Simulation summary

Task: estimate the DFT-r2SCAN result for magnesium metavanadate (MgV2O6) [No. 12] (remark: doubtful: this method may have relaxed the cell to another structure than the given one).
Answer: volume 13 Å³ per atom
Experiment gives it a volume of 11.28 Å³/atom (diffraction).

Task: estimate the DFT-r2SCAN result for Ti2EuSb2O [No. 123].
Answer: volume 22 Å³ per atom

Task: estimate the DFT-r2SCAN result for Pd2La5Ge2 [No. 64].
Answer: volume 28 Å³ per atom

Q: What does DFT-r2SCAN give for Sn2Mn2Sc [No. 139]?
A: The volume is 21 Å³ per atom.

Q: What does MACE-MPA-0 (machine-learned potential) give for HfTi2SrO6 [No. 123] (at 4 GPa)?
A: The volume is 12 Å³ per atom.

Task: estimate the DFT-r2SCAN result for monoclinic silver orthovanadate.
Answer: volume 14 Å³ per atom
Measurements on it find a volume of 14.55 Å³/atom (153 K, diffraction).

Q: What does DFT-r2SCAN give for Pb2AgCsF8 [No. 10]?
A: The volume is 21 Å³ per atom.

Q: What does SG4 give for Li2GeSe3 [Imm2]?
A: The volume is 23 Å³ per atom.